Computed values

| Compound | Space group | System | Method | Remark | Result | lab value |
|---|---|---|---|---|---|---|
| SnTi2Te6 | P-31m, no. 162 | - | r²SCAN+rVV10 | - | enthalpy of formation -0.56 eV per atom | - |
| VCr7 | I4/mmm, no. 139 | - | SevenNet-l3i5 (machine-learned potential) | - | C44 99.32 GPa; Poisson's ratio (Hill) 0.354; vL (polycrystal) 6.942 km/s; isotropic aggregate VS 3.298 km/s; Debye temperature ΘD from the average sound velocity 485.5 K | - |
| CaPtZn2 | Cmcm | - | DFT (r2SCAN) | - | second-order elastic constant C11 128 GPa; second-order elastic constant C12 46.5 GPa; second-order elastic constant C13 76.8 GPa; second-order elastic constant C22 85.8 GPa; second-order elastic constant C23 25.2 GPa; second-order elastic constant C33 75.9 GPa | - |
| BaAg2GeTeS3 | P1 | - | DFT (r2SCAN) | - | powder SHG coefficient 22.0 pm/V; largest second-harmonic generation d coefficient for all-parallel polarisations 38.7 pm/V; Miller's ratio 0.112 pm/V | - |
| Ag3BiO3 | I41, no. 80 | Co_Bi center, site 8b at 0.1 0.78 0.63, in equilibrium with the phases into which the crystal would decompose | r²SCAN with HSE06 band edges | further charges may be stable | ΔEf(q = -4) with the Fermi energy at the VBM 11.02 eV | - |
| Zr2CuSi4 | Cmcm | (001) surface, 7.3 Å film | DFT (r2SCAN) | - | γ_surf 1.82 J/m2 | - |
| C15 MgCu2 | - | - | r²SCAN0 | - | atomic volume 14.4 Å3/atom | volume 14.42 Å³/atom (diffraction) |
| Hf2Be17 | R-3m, no. 166 | - | DFT (r2SCAN) | - | atomic volume 9.2 Å3/atom | - |
| Hf3Mo2Se9Te | P3m1, no. 156 | - | DFT (r2SCAN) | doubtful: it includes the strain energy of another functional's geometry | enthalpy of formation -1.03 eV per atom | - |
| Rb2WCl6 (2 0 -1) surface | C2/m, no. 12 | RbCl3-terminated, with W beneath, from the bulk band edges | hybrid DFT (HSE06) | - | surface electron affinity χ 4.34 eV | - |
| Pd4InGaAl4 | C2/m, no. 12 | - | hybrid DFT (HSE06) | - | density of states within about 0.2 eV of the Fermi energy 0.217 states/eV per atom | - |
| Cu5Si2S7 | Cc, no. 9 | V_S^{0} center, site 4a at 0.04 0.33 0.8, S-rich | DFT (r2SCAN) | - | defect formation enthalpy ΔHf 2.40 eV | - |
| Ir2P/AlGaN2(0001) Schottky junction | - | - | r²SCAN with HSE06 band edges | this method failed its lab check | Schottky barrier height for electrons 1.77 eV; Schottky barrier height for holes 2.41 eV | - |
| CaTaSbO6 | P-31c, no. 163 | - | DFT (r2SCAN) | - | high-frequency dielectric constant ε∞ 3.72; ionic dielectric constant ε_ion 9.78; index of refraction 1.93; birefringence Δn 0.283; reflectivity below the band gap 0.101; αe 13.7 Å³ per formula unit | - |
| Pu3SnH | Pm-3m | 119Sn Mössbauer spectrum | DFT (r2SCAN) | - | δ(Sn) relative to CaSnO3 or SnO2 1.69 mm/s; ΔEQ(Sn) 0.00 mm/s | - |
| cubic PbS(100) with a rhombohedral RbHoO2(0001) overlayer | - | - | r²SCAN+rVV10 | - | work of separation W_sep 0.26 J/m2; shortest interatomic distance across the interface 3.72 Å; interfacial dipole energy -1.78 eV | - |
| AgGa3As2S2 | P-4m2, no. 115 | - | v2-sregTM | - | calculated smallest direct gap 0.521 eV | - |
| Au2GaAl | R3m, no. 160 | - | DFT (r2SCAN) | - | zz component of the Ga electric-field-gradient tensor in its principal axis system -3.23 ×10²¹ V/m²; asymmetry parameter η of the Ga EFG tensor 0.00; size of the Ga NMR quadrupolar coupling CQ 13.3 MHz; highest nuclear quadrupole resonance frequency of gallium 6.67 MHz; zz component of the Al electric-field-gradient tensor in its principal axis system -1.41 ×10²¹ V/m²; asymmetry parameter η of the Al EFG tensor 0.00 | - |
| Na3Pb2PaTe6 | C2/m, no. 12 | - | r²SCAN+rVV10 | - | average Bader volume of Na 10.3 Å^3; average Bader volume of Pb 27.2 Å^3; average Bader volume of Pa 22.4 Å^3; average Bader volume of Te 47.4 Å^3 | - |
| Ba3NF3 | P21/m | S on F's site, site 2e at 0.65 0.25 0.61 | r²SCAN with HSE06 band edges | further charges may be stable | ZPL position for electron capture by a center of charge 0 1.54 eV; lattice relaxation energy for electron capture by the 0 charge state 0.68 eV; ⟨ħω⟩ (e⁻ capture, initial q = 0) 28 meV; lower bound to the Huang-Rhys S factor for electron capture at a centre in charge state 0 24.5; classical ΔEb for nonradiative electron capture at charge 0 0.27 eV; peak emission energy Eem for electron capture at charge 0 (if radiative) 0.86 eV | - |
| NaLiGeTeO6 | R3 | +2% biaxial strain in the (0001) plane | WC | - | calculated smallest direct gap 3.220 eV | - |
| SrCa2MgPd | P4/mmm | - | DFT (r2SCAN) | - | absorptive part of the interband relative permittivity at 3 eV 3.4; absorptive part of the interband relative permittivity at 5 eV 3.2 | - |
| YPd5Al | P4/mmm | Ag substituting for Pd (12-fold site), 1 in 20 | DFT-PBEsol | - | substitutional energy 0.36 eV | - |
| Fe5Pt3 | Cmmm, no. 65 | - | DFT (r2SCAN) | - | shear modulus 52.4 GPa; modulus of elasticity 145 GPa; Poisson ratio 0.38; mass density 13.2 g/cm^3; bulk modulus B 201 GPa; Ranganathan–Ostoja-Starzewski anisotropy index 2.0 | - |